Simulation summary

According to r²SCAN, Mg$_{8}$Sb (I4/mmm) has a volume per atom of 22.7 Å³/atom.
At the r²SCAN level, Ca$_{3}$Mg$_{2}$Cu$_{4}$ (C2/m) shows a volume per atom of 21.9 Å³/atom.
According to r²SCAN, Ti$_{13}$Ga$_{3}$B$_{20}$ (Pmmm) has a volume per atom of 9.6 Å³/atom.
At the GGA-PBEsol level, Al$_{5}$P$_{2}$AsSb$_{2}$ (Imm2) (at 3 GPa) shows a volume per atom of 23.3 Å³/atom.
According to MACE-MPA-0 (machine-learned potential), Cd$_{6}$SSe$_{2}$Te$_{3}$ (Pm) has a volume per atom of 32.5 Å³/atom.
At the PET-OMAD-S (machine-learned potential) level, Al3GaP2As2 (Amm2) (-1.6% uniaxial strain along [100]) shows a volume per atom of 21.4 Å³/atom.
According to r²SCAN, HfCoPt$_{2}$ (P4/mmm) has a volume per atom of 15.1 Å³/atom.
According to r²SCAN, Mn6Si2B (P-62m) (no spin) has a volume per atom of 10.1 Å³/atom.
According to r²SCAN, CsNa$_{2}$SbS$_{4}$ (I$\bar{4}$2m) has a volume per atom of 30.1 Å³/atom.
Experiment gives Mg2NF (I41/amd) a volume of 11.00 Å³/atom (diffraction). At the r²SCAN level, L-Mg$_{2}$NF shows a volume per atom of 10.9 Å³/atom.
At the vdW-DF-cx level, FeGaPb (F-43m) (remark: not the ground state) shows a volume per atom of 19.8 Å³/atom.
According to r2SCAN+rVV10, ordered Cs$_{0.4}$Li$_{0.6}$I (C2/m) has a volume per atom of 37.9 Å³/atom.